DFT results

Task: estimate the DFT (r2SCAN) result for monoclinic ZnAu (space group #10).
Answer: states at the Fermi level 0.22 per eV per atom

When LaCuOSe (P4/nmm) is measured, a = 4.067, c = 8.797 Å (powder, X-ray diffraction).
Q: What does DFT (r2SCAN) give for LaCuOSe (space group P4/nmm)?
A: The lattice constant a is 4.057 Å, the lattice constant c is 8.817 Å, the density is 6.806 g/cm³ and the mean distance to the nearest neighbour is 2.441 Å.

Q: What does DFT (r2SCAN) give for tetragonal indium oxyfluoride (space group #92)?
A: The electrons per atom (filled shells, F 2p) is 5.5 and the band centre from the valence band top (filled shells, F 2p) is -3.99 eV.

In experiments on unstrained SiC (phase not stated), the electron mass is 0.6 m_e (mean value).
Q: What does DFT (r2SCAN) give for 36H-silicon carbide ((0001) biaxial strain, ε = -2.25%)?
A: The electron effective mass is 0.53 m_e.

Q: What does hybrid DFT (HSE06) give for MgCuP (space group P-62m)?
A: The theoretical band gap is 0.2 eV.

Task: estimate the r2SCAN+U result for orthorhombic VCrRbO3F3 (space group #62).
Answer: density 3.88 g/cm³ and energy above competing phases 9 meV/atom

Task: estimate the DFT (r2SCAN) result for Ti4CrMnAl2 (space group P-4m2).
Answer: largest atomic moment 3.54 μB, magnetisation 0.07 T and size of the spin polarisation at Fermi level 69 %

Task: estimate the DFT (r2SCAN) result for TiNb3In2C2 (space group P3m1).
Answer: unscreened plasma energy of free electrons 3.09 eV, least unscreened plasma energy over polarisations 2.02 eV, lowest plasmon 16.94 eV, sunlight absorbed by an opaque piece 47 %, daylight through a 10 nm film 23 % and width of hyperbolic range 0.00 eV

Task: estimate the DFT (r2SCAN) result for cubic Cr3Mo (space group #225).
Answer: bulk modulus 150 GPa

Q: What does hybrid DFT (HSE06) give for O migration by the vacancy mechanism in La2O3 (hexagonal, charge +2) (remark: not checked against measurements)?
A: The migration barrier (one hop, over the shortest distance, 2.89 Å) is 0.71 eV.

Task: estimate the DFT (r2SCAN) result for Ca2NiPtZn (space group Imm2).
Answer: wavelength (dip in reflectance) 450 nm and reflectance (dip in reflectance) 43 %

Task: estimate the DFT (r2SCAN) result for AgAl4 (space group I4/mmm).
Answer: colour CIELAB (L*) 93, colour CIELAB (a*) 0.00, colour CIELAB (b*) -3 and colour CIELAB (C*) 3

Task: estimate the DFT (r2SCAN) result for monoclinic silver zinc phosphate (space group #14) (300 K).
Answer: lattice thermal conductivity (c) 0.87 W/(m K)

Task: estimate the r2SCAN+rVV10 result for F-43m boron nitride (100) on an I4/m barium calcium tungstate (001) substrate.
Answer: work of separation 2.32 J/m², shortest distance across 1.38 Å and interface dipole 2.36 eV

Task: estimate the r2SCAN+U result for trigonal Mn2BaF6 (space group #162).
Answer: energy above hull 26 meV/atom and density 3.99 g/cm³

Task: estimate the DFT (r2SCAN) result for monoclinic NaAuI4O12 (space group #14).
Answer: energy above hull 0.0 meV/atom, cohesive energy 2.86 eV/atom, density 5.56 g/cm³ and formation energy with spin-orbit coupling -0.430 eV/atom

Task: estimate the r2SCAN+rVV10 result for GeAsTe (space group Pnna) (at 600 K).
Answer: median speed (heat carriers along the best direction) 1.3 km/s and median lifetime (heat carriers along the best direction) 10 ps

Q: What does hybrid DFT (HSE06) give for Y on Sr's site in SrLa2S2F4 (space group I4/mmm) (remark: further charges may be stable)?
A: The transition level above valence band (+1/0) is 2.70 eV and the transition level below conduction band (+1/0) is 0.04 eV.

Q: What does PET-OMAD-S (machine-learned potential) give for rhombohedral ordered GaP0.4As0.4Sb0.2 (space group #160)?
A: The lowest optical phonon at the zone centre (negative if imaginary) is 37.48 cm⁻¹.

Task: estimate the r2SCAN+rVV10 result for tetragonal C8H24FeGe4N2S10 (space group #82).
Answer: gap slope with pressure -10.5 meV/GPa, theoretical gap slope with log volume 0.20 eV, theoretical least direct gap slope with log volume 0.37 eV, log moment slope with log volume 0.02 and hydrostatic bulk modulus 19.0 GPa

Q: What does DFT (r2SCAN) give for cubic LuAgCs2F6 (space group #225)?
A: The theoretical band gap is 3.8 eV.

Task: estimate the HISS result for a (110)-oriented surface of tetragonal Ni2Co3Si5 (space group #123) (5.9 Å thick film).
Answer: theoretical band gap 0.0 eV

Task: estimate the hybrid DFT (HSE06) result for trigonal ordered Ge0.25Si0.75 (space group #157).
Answer: theoretical widest gap near the Fermi level 1.120 eV and theoretical gap between filled and empty levels 1.120 eV

Q: What does r2SCAN, against HSE06's band edges give for a phosphorus-for-sulfur substitution (P_S) in cubic AgCaAsS3 (space group #198)?
A: The peak energy of the acceptor's emission is 1.44 eV and the defect's classical barrier to capture is 1.06 eV.